[r²SCAN with HSE06's shift] a-Ge0.27Sb0.37Te0.36 (remark: a learned potential made the glass; this method failed a lab check: Tauc gap, between like materials): calculated band gap energy by the Tauc method = 0.347 eV
[DFT-r2SCAN] La2YAl2 (space group P4/mbm): density of electronic states at εF = 1.05 per eV per atom
[r²SCAN+U shifted to the HSE06 gap] K3UBr6 (space group P21/c): direct optical absorption onset E_onset at 1 μm⁻¹ = 3.16 eV, calculated absorption edge offset above Eg = 0.06 eV, direct optical absorption onset E_onset at 10 μm⁻¹ = 3.29 eV, direct absorption coefficient at 589 nm = 0.00 per μm, ideal solar cell efficiency η (thickness L = 0.5 μm, direct absorption) = 2.0 %
[DFT-HSE06] YBiSn2O7 (space group Imma): calculated lowest direct bandgap = 4.18 eV, calculated Eg (with SOC) = 3.67 eV, calculated minimum direct band gap with spin-orbit coupling = 3.67 eV
[DFT-r2SCAN] ScNi5Zn7 (space group Imm2): atomic volume = 13 Å³ per atom
[r²SCAN shifted to the HSE06 gap] α-B (space group R-3m): calculated absorption edge offset above Eg = 1.25 eV, direct optical absorption onset E_onset at 10 μm⁻¹ = 3.77 eV, direct absorption coefficient at 589 nm = 0.00 per μm, ideal solar cell efficiency η (thickness L = 0.5 μm, direct absorption) = 1.5 %
[r²SCAN0] TiSeS4 (space group P2/m), -3.6% biaxial strain in the (100) plane: threshold energy for strong absorption (10 per micrometer) = 2.303 eV, reflectance R at λ = 589 nm = 42.02 %, n at 589 nm = 4.685, imaginary refractive index (589 nm) = 0.066, n at 193 nm = 2.073, imaginary refractive index (193 nm) = 3.002
[r²SCAN+U+rVV10] K3Na8Fe(NO3)2(SO4)6·6H2O (space group R-3): absolute value of the nuclear quadrupole coupling constant of sulfur = 5.32 MHz, max. NQR freq. (S) = 2.67 MHz
[HSEsol] IrRhCo2 (space group I-4m2): calculated band gap Eg = 0.0 eV
[PBEsol+DMFT] Ta5Ni (space group P63/mmc): highest long-lived on-site d-electron moment in the paramagnetic (PM) phase = 0.068 μB, max. instantaneous d moment = 1.087 μB, quasiparticle mass enhancement = 1.046
[HSE06 + spin-orbit coupling] CdSe/Al0.3125Ga0.6875Sb on GaSb(110): valence band lineup (CdSe measured from Al0.3125Ga0.6875Sb) = -1.407 eV, calculated bandgap of CdSe = 1.389 eV, calculated bandgap of Al0.3125Ga0.6875Sb = 0.983 eV
[DFT-r2SCAN] NpSi (space group Pnma): atomic volume = 23 Å³ per atom [expt.: volume = 21.18 Å³/atom (diffraction)]